| formula | space group | case | theory | remark | computed band gap [eV] | measured |
|---|---|---|---|---|---|---|
| α-quartz SiO₂ | - | uniaxially strained by +1.2% along [0001] | mBJ | - | 8.39 | unstrained SiO2 (quartz, P3121): band gap 9.0 eV (approximate) |
| K₂MnSe₂ | Ibam | - | HSE06 | - | 3.18 | - |
| CaCl2 | Fm-3m | - | HSE06 | - | 6.41 | CaCl2 (Pnnm): band gap 10.5 eV (single crystal, XPS and quantum yield) |
| NiV₂O₆ | P2₁/c | - | PBEsol | - | 0.60 | - |
| Na₂SiB₃ | R3̄m | - | r²SCAN+rVV10 | - | 1.22 | - |
| InI | Cmcm | at 3 GPa | PBE0 | - | 1.38 | - |
| Cs2TiCl6 | Fm-3m | at 4 GPa | TPSS | - | 2.36 | Cs2TiCl6 (Fm-3m): optical gap 2.54 eV (film, optical absorption onset) |
| LiCaSb | Pnma | - | HSE06 | - | 1.22 | - |
| AgBe₂InTe₄ | I4̄2m | - | HSE06 | - | 1.66 | - |
| Al₄PAs₂Sb | Pmm2 | under uniaxial strain of +2.4% in the [100] direction, other dimensions fixed | PBE | - | 0.90 | - |
| LiZn₂BO₄ | Pmn2₁ | - | DD-r²SCANH with spin-orbit coupling | - | 6.42 | - |
| LiH | Fm-3m | - | HSE06@PBE | - | 3.98 | - |
| CsTl₂Cl₃ | P3̄m1 | - | PBE | - | 3.43 | - |
| c-BP | - | (001)-plane biaxial strain: +1.2% | PBEsol | - | 0.88 | unstrained BP (F-43m): band gap 2.1 eV (indirect) |
| Li₂ZnO₂ | I4̄ | - | r²SCANh | - | 3.95 | - |
| matlockite-type CaFCl | - | (001)-plane biaxial strain: +3% | r2SCAN | - | 6.33 | - |
| Fe₂Co₇Pt | P3m1 | - | PBEsol | - | 0.00 | - |
| NaLiMg₂F₆ | R3 | - | PBEsol | - | 7.08 | - |
| LiRuIn₂ | Fm3̄m | - | r2SCAN | - | 0.00 | - |
| ScSiTe₃ | R3̄ | - | HSE06 | - | 1.34 | - |
| Ba₃In₂O₅F₂ | I4/mmm | - | HSE06 | - | 3.22 | - |
| Tl2MgZnH6 | Fm-3m | +2.4% biaxial strain in the (110) plane | HSEsol | doubtful: the step to a band edge, which was taken from another method's bands, may not hold here | 1.37 | - |
| Ba₂ThHfO₆ | R3̄ | - | HSE06 | - | 5.67 | - |
| PbZnS2 | P-4m2 | - | HSE06 | - | 1.30 | - |
| MnVO₃ | P1̄ | - | HSE06 | - | 2.08 | - |
| RaSrNH | R-3m | - | G0W0 with spin-orbit coupling | - | 2.39 | - |
| anatase TiO2 | I41/amd | - | HSE06 | - | 3.54 | band gap 3.2 eV (anatase, bulk value) |
| La₃Au₂Sb₃ | P6̄m2 | - | r²SCAN+rVV10 | - | 0.00 | - |
| PbBiVO₅ | C2/m | - | HSE06 | - | 3.69 | - |
| KAuTe | P63/mmc | - | HSE06 | - | 0.00 | - |
| Tb₂MgS₄ | Cmc2₁ | - | HSE06 | 4f levels left out | 2.04 | - |
| BaHgO2 | R-3m | -1% biaxial strain in the (0001) plane | PBEsol | - | 2.44 | - |